Simulation summary

With r2SCAN+U, we obtain for cubic sodium vanadium fluoride Na$_6$VF$_8$ (Fm$\bar{3}$m, cubic) a site moments (V) of 2.26 μB.
With r2SCAN+U, we obtain for tetragonal lead manganese fluoride PbMn$_2$F$_8$ (I$\bar{4}$2m, tetragonal) a site moments (Mn) of 3.28 μB.
With r²SCAN, we obtain for Rb2PuO2F4 (C2/m) a site moments (Pu) of 1.65 μB and a site moments (O) of -0.10 μB.
With r²SCAN, we obtain for cubic intermetallic VMnIrZn (F$\bar{4}$3m, cubic) a site moments (V) of -1.32 μB, a site moments (Mn) of 3.45 μB and a site moments (Ir) of 0.26 μB.
With r²SCAN, we obtain for tetragonal intermetallic Fe$_6$RhPt (P4/mmm, tetragonal) a site moments (Rh) of 1.01 μB and a site moments (Pt) of 0.55 μB.
Calculations on monoclinic potassium yttrium chromium selenide K$_3$Y$_2$CrSe$_6$ (C2/m, monoclinic) with r2SCAN+rVV10 yield a site moments (Cr) of 3.02 μB.
With r2SCAN+U, we obtain for rhombohedral NiCoCm$_2$O$_6$ (R$\bar{3}$, rhombohedral) a site moments (Ni) of 1.55 μB and a site moments (Co) of 1.40 μB.
Calculations on triclinic AgP$_2$F$_{12}$ (P$\bar{1}$, triclinic) with r2SCAN+rVV10 yield a site moments (Ag) of 0.60 μB.
Calculations on trigonal europium protactinium oxide EuPa$_2$O$_6$ (P$\bar{3}$m1, trigonal) with r²SCAN yield a site moments (Eu) of 6.45 μB and a site moments (Pa) of 0.15 μB.
With r²SCAN, we obtain for BePuF5 (C2/c) a site moments (Pu) of 4.39 μB.
Calculations on Co2CrV3(PO4)6 (P1) with r2SCAN+U yield a site moments (Cr) of 2.38 μB.
With r2SCAN+U, we obtain for monoclinic URb$_2$Br$_4$F$_2$ (C2/m, monoclinic) a site moments (U) of 1.59 μB and a site moments (F) of -0.04 μB.
Calculations on hexagonal manganese iron germanide MnFeGe (P$\bar{6}$2m, hexagonal) with r²SCAN yield a site moments (Mn) of 3.32 μB and a site moments (Fe) of 2.14 μB.
Calculations on tetragonal RhLaPO (P4/nmm, tetragonal) with r²SCAN yield a site moments (Rh) of 0.29 μB.
Calculations on triclinic MoBr$_2$Cl$_3$ (P$\bar{1}$, triclinic) with r2SCAN+U+rVV10 yield a site moments (Mo) of 0.87 μB.
With r²SCAN, we obtain for tetragonal intermetallic Co$_2$MnAl (P4/mmm, tetragonal) a site moments (Co) of 0.76 μB, a site moments (Mn) of 2.97 μB and a site moments (Al) of -0.09 μB.
With r2SCAN+U, we obtain for tetragonal calcium magnesium manganese oxide CaMg$_{30}$MnO$_{32}$ (P4/mmm, tetragonal) a site moments (Mn) of 4.20 μB.
Calculations on tetragonal Fe$_5$Sc$_2$GeB$_2$ (P4/mbm, tetragonal) with r²SCAN yield a site moments (Sc) of -0.37 μB, a site moments (Ge) of -0.08 μB and a site moments (B) of -0.18 μB.
Calculations on cubic Cr$_2$MnSe$_2$S$_2$ (F$\bar{4}$3m, cubic) with r²SCAN yield a site moments (Cr) of 2.87 μB, a site moments (Se) of -0.10 μB and a site moments (S) of -0.07 μB.
Calculations on Fe5ZnAl6 (Cmmm) with r²SCAN yield a site moments (Zn) of 0.04 μB.
With r²SCAN, we obtain for monoclinic potassium chromium rhodium sulfide K$_2$CrRh$_2$S$_6$ (C2/m, monoclinic) a site moments (Cr) of 2.73 μB and a site moments (Rh) of -0.15 μB.
Calculations on rhombohedral intermetallic SrPdGaAl (R3m, rhombohedral) with r²SCAN yield a site moments (Sr) of 0.09 μB, a site moments (Pd) of 0.11 μB, a site moments (Ga) of 0.05 μB and a site moments (Al) of 0.06 μB.
Calculations on Tl3Bi2MnSe6 (C2/m) with r2SCAN+rVV10 yield a site moments (Mn) of 4.15 μB.
Calculations on CoNi (P-3m1) with r²SCAN yield a site moments (Co) of 1.92 μB and a site moments (Ni) of 0.80 μB. In the lab, CoNi (alloy, Fm-3m) shows an ordered moment of 1.8 μB (for Co, neutron diffuse scattering) and an ordered moment of 0.65 μB (for Ni, neutron diffuse scattering).